First-principles data

Task: estimate the DFT (r2SCAN) result for Ho<sub>3</sub>AlS<sub>6</sub> [R3].
Answer: ρ 5.22 g/cm3

Q: What does r2SCAN+U+rVV10 fit to orders, Monte Carlo give for Rb<sub>3</sub>Mn<sub>2</sub>Br<sub>7</sub> [I4/mmm]?
A: The Néel point from a spin-model fit to magnetic orders is 51 K.

Task: estimate the DFT (r2SCAN) result for W<sub>2</sub>IrCu [Pmm2] (remark: without LO-TO splitting).
Answer: ω<sub>max</sub>(Γ) 230 1/cm

Q: What does DFT-PBEsol give for HfVN<sub>2</sub> [R3m] (remark: doubtful: differences from other cells or methods may come from unequal k-meshes, smearings or other settings)?
A: The maximum spin magnetic moment on a single atom is 0.824 Bohr magnetons.

Q: What does r2SCAN+U give for CaMn<sub>3</sub>Si<sub>4</sub>O<sub>12</sub> [Im-3]?
A: The shear elastic modulus is 157 GPa and the Young modulus is 392 GPa.

Task: estimate the LAK result for K<sub>4</sub>Cl<sub>3</sub>F [Pm-3m].
Answer: CBM effective mass 0.48 m_e

Task: estimate the DFT-PBE result for Nb<sub>3</sub>Al<sub>5</sub> [P4/mmm].
Answer: cell volume per atom 16 Å3/atom

Task: estimate the PET-OMat-S+D3(BJ) (machine-learned potential) result for a two-dimensional (2D) nanosheet of In<sub>2</sub>PBr [Pmn2<sub>1</sub>] (2 layers).
Answer: cleavage energy 0.2 J m⁻²

Q: What does r2SCAN+rVV10 give for YCBr [C2/m]?
A: The barrier height for layer gliding is 0.96 meV/Å².

Q: What does DFT (r2SCAN) give for LiAl(CO3)2 [R-3]?
A: The ρ is 2.95 g/cm3 and the cohesive energy (E<sub>coh</sub>) is 5.84 eV/atom.

Task: estimate the DFT (r2SCAN) result for WTeO5 [P4].
Answer: ρ 6.32 g/cm3, decomposition energy (negative if stable) 114 meV/atom and cohesive energy (E<sub>coh</sub>) 5.15 eV/atom

Task: estimate the DFT (LDA) result for otavite (CdCO<sub>3</sub>) [R-3c].
Answer: cell volume per atom 11 Å3/atom
Measurements on it find a volume of 11.39 Å³/atom (diffraction).